According to r2SCAN meta-GGA, Cu3Au-type Pt3Cd has a plasma frequency ωp of 6.20 eV, a r.m.s. Fermi speed of 4.88 ×10⁵ m/s and a λ × ρ0 of 6.75 ×10⁻¹⁶ Ω m².

According to revPBE, cadmium iron oxide spinel ferrite has a spin moment of iron of 3.69 μ_B.

At the r2SCAN meta-GGA level, a (110)-oriented surface of MnCu3 intermetallic [Pm-3m, cubic] (terminated by half a layer of Cu over MnCu) shows a μ_loc (topmost Mn atoms) of 4.15 μ_B.

At the r2SCAN+rVV10 level, Rb2EuMgSb2 [P-4m2] shows a conduction-band effective mass of 0.32 m_e.

According to r2SCAN meta-GGA, MnRuAs [P-62m] has a maximum magnetic moment on an individual atom of 3.90 μ_B, an absolute value of the spin polarization at EF of 50 % and a min(E_non-FM) − EFM of 37 meV per magnetic atom.

According to r2SCAN with HSE06 band edges, the V_S defect in silver tetrathioarsenate [I-42m, tetragonal] (at the chemical potential limit most favorable to the defect) (remark: further charges may be stable) has an E_form (EF at midgap) of 0.63 eV.

When Fe2CoGa (Fm-3m) is measured, the volume is 11.99 Å³/atom (diffraction). According to PET-OMATPES (a learned potential that was trained on r2SCAN), at its own relaxed structure and not DFT's, inverse Heusler Fe2CoGa has an average volume per atom of 11.7 A^3/atom.

According to r2SCAN+U, the titanium tantalum oxide TiTa2O6 [C2/m, monoclinic] has a formation energy relative to the convex hull of 35 meV per atom, a volumetric mass density of 8.10 g/cc and a formation energy per atom including spin-orbit coupling of -3.117 eV/atom.

At the r2SCAN+U level, the niobium vanadium oxide NbVO4 [P2_1/c, monoclinic] shows a computed direct band gap of 0.99 eV.

At the HSE06 hybrid DFT level, the (In_Ga + O_As) complex in gallium(III) arsenide shows a complex binding energy (In_Ga⁰ + O_As⁺ -> (In_Ga-O_As)⁺, positive means attraction) of 0.30 eV.

According to r2SCAN meta-GGA, LiLu2CuSe4 [Pmc21] has a computed E_gap of 1.75 eV.

At the r2SCAN+rVV10 level, the cesium gadolinium telluride CsGdTe4 [P4/nbm, tetragonal] shows a valence-band separation Ev1 − Ev2 within the VBM spin channel of 0.63 eV.

According to r2SCAN meta-GGA, rubidium difluorophosphate [Pnma, orthorhombic] has an a-axis electron effective mass of 0.52 m_e, an electron m* (∥ c) of 0.55 m_e and an electron effective mass along [010] of 0.58 m_e.

According to r2SCAN meta-GGA, a barium orthoarsenate(10-11) slab [R-3m, rhombohedral] (terminated by half a layer of Ba over Ba and O) has a perpendicular relaxation of the outermost barium atoms away from the slab's central plane of -0.47 angstrom.

According to r2SCAN meta-GGA, anti-CdI2-type dititanium monoxide (+4.5% shear deformation between [0001] and [1-100]) has a computed E_gap of 0.00 eV.

At the r2SCAN+rVV10 with HSE06 band edges level, ordered Sr0.5Ca0.5P [P-62m, hexagonal] (remark: only lower bounds) shows a p-type doping limit above the VBM of -0.73 eV and an n-type Fermi-level limit below the conduction band edge of -0.03 eV.

At the r2SCAN meta-GGA level, Ba2MgAg4Al3 intermetallic [P-4m2, tetragonal] shows a principal EFG component Vzz at the Ba site of -2.96 ×10²¹ V/m², a Ba quadrupolar asymmetry parameter ηQ of 0.13, an absolute value of eQV_zz/h at the barium nucleus of 16.9 MHz, a frequency of the uppermost Ba NQR line of 8.48 MHz, a principal EFG component Vzz at the Mg site of 1.67 ×10²¹ V/m² and a Mg quadrupolar asymmetry parameter ηQ of 0.00.

At the r2SCAN meta-GGA level, the strontium cobalt germanide Sr2CoGe [R3m, rhombohedral] (uniaxially strained by -2% along [0001]) shows a mean transverse strain ε_trans of 0.191 %.

At the r2SCAN meta-GGA level, Ru3Rh13 [Amm2] shows a DOS(EF) of 1.14 per eV per atom.

At the GGA-PBEsol level, the strontium gold zinc silicide Sr2Au2ZnSi5 [Amm2, orthorhombic] (uniaxially strained by +1% along [100], zero transverse strain) shows a wavenumber of the lowest-lying optical phonon at the Brillouin zone centre (negative if imaginary) of 69.27 1/cm.

According to r2SCAN meta-GGA, Ni5GeSb [P4/mmm, tetragonal] has an absolute value of eQV_zz/h at the antimony nucleus of 21.4 MHz and a frequency of the uppermost Sb NQR line of 6.42 MHz.

At the r2SCAN+rVV10 level, C18H20CuN6O8 [P-1, triclinic] shows a principal EFG component Vzz at the Cu site of -17.8 ×10²¹ V/m², a Cu quadrupolar asymmetry parameter ηQ of 0.42, an absolute value of eQV_zz/h at the copper nucleus of 94.7 MHz and a frequency of the uppermost Cu NQR line of 48.7 MHz.

According to r2SCAN+U, Sn5W8O22 [P63/m] has a heat of formation of -1.84 eV/atom.

At the r2SCAN+rVV10 level, the lanthanum bismuth arsenide La3BiAs [Pnma, orthorhombic] shows an absolute value of eQV_zz/h at the arsenic nucleus of 35.4 MHz and a frequency of the uppermost As NQR line of 18.1 MHz.

At the r2SCAN+rVV10 level, Fm-3m PtIn2(111) on F-43m ZnS(111)A, fit 3 (remark: this method failed a lab check: work of separation) shows a work of separation per unit area of 0.788 J/m2.

At the GGA-PBEsol level, a Sc7As4Te3(01-18) slab [R-3m, rhombohedral] shows an E_vac − EF of 3.09 eV.

According to r2SCAN+rVV10, C4H8CuN2O6 [P2_1/c, monoclinic] has a formation energy relative to the convex hull of 155 meV per atom, a cohesive energy of 4.53 eV/atom and a volumetric mass density of 1.88 g/cc.

According to OFR2, Rb2SrF2I2 [I4/mmm, tetragonal] has an average volume per atom of 30.8 A^3/atom.

At the HSE06 hybrid DFT level, Cu2Ga2Te3Se [C2, monoclinic] shows a computed direct band gap of 1.34 eV, a computed band gap with SOC of 1.15 eV and a computed Eg^dir (with SOC) of 1.15 eV.

At the r2SCAN+rVV10 level, the (01-12) surface of delafossite YCuO2 [R-3m] (against: GaAs) shows a surface ionization potential (semilocal DFT) of 4.68 eV and a surface electron affinity Eea calculated with a semilocal XC functional of 1.79 eV.

According to r2SCAN+rVV10, the orthorhombic Zn2SnO4(001) [spinel (100)]/orthorhombic CaPtO3(011) interface has a work of separation per unit area of 2.17 J/m2 and a shortest interatomic distance across the interface of 1.87 angstrom.

At the r2SCAN meta-GGA level, Sr2InSn5 [Immm] shows an energy width ΔE of the hyperbolic window of 0.00 eV and an average interband dielectric loss factor ε″ over the 800–2500 nm band of 47.